Calculated properties

Calculations on BaBi2Mg4Sn (R-3m) with DFT-HSE06 yield a calculated direct band gap of 0.90 eV, a mass density of 5.16 g/cm³ and an energy relative to the most stable decomposition products of -1 meV/atom.

With DFT-HSE06, we obtain for BaC2CdO6 (R-3) a calculated direct band gap of 5.71 eV and a calculated fundamental gap including spin–orbit effects of 5.46 eV.

Calculations on HgAl2Te4 (I-4) with DFT-HSE06 yield a calculated direct band gap of 1.96 eV, a calculated fundamental gap including spin–orbit effects of 1.67 eV and a calculated direct band gap with SOC of 1.67 eV.

Calculations on CuLiNa2O2 (P4_2/mnm) with DFT-HSE06 yield a calculated direct band gap of 3.92 eV and a calculated fundamental gap including spin–orbit effects of 3.68 eV.

With r2SCAN+rVV10, we obtain for Br6InScSr (P-31c) a calculated direct band gap of 2.36 eV.

Experimentally, Na2SrGeS4 (R3c) has a band gap of 3.8 eV (powder, optical absorption edge). Calculations on Na2SrGeS4 (R3c) (on the r2SCAN structure) with r2SCANh yield a calculated direct band gap of 3.82 eV.

Calculations on Cu2GeHgS2Se2 (Fmm2) with DFT-r2SCAN yield a calculated direct band gap of 0.22 eV and a calculated fundamental gap including spin–orbit effects of 0.19 eV.

With DFT-HSE06, we obtain for Na2SmAcTe4 (P2/m) (remark: 4f levels left out) a calculated direct band gap of 2.04 eV, a calculated fundamental gap including spin–orbit effects of 1.74 eV and a calculated direct band gap with SOC of 1.76 eV.

Measurements on PtS2 (P-3m1) find a band gap of 0.95 eV. With DFT-HSE06, we obtain for PtS2 (Pnma) a calculated direct band gap of 1.38 eV, a calculated fundamental gap including spin–orbit effects of 1.14 eV and a calculated direct band gap with SOC of 1.43 eV.

With r2SCAN+rVV10, we obtain for C3H5F5N2Ti (P-1) a calculated direct band gap of 2.60 eV.

With DFT-r2SCAN, we obtain for TbTeF (R3m) (remark: 4f levels left out) a calculated direct band gap of 1.83 eV.

Calculations on Cl6Cs2GePb (Fm-3m) with DFT-HSE06 yield a calculated direct band gap of 1.95 eV, a calculated fundamental gap including spin–orbit effects of 1.14 eV and a calculated direct band gap with SOC of 1.14 eV.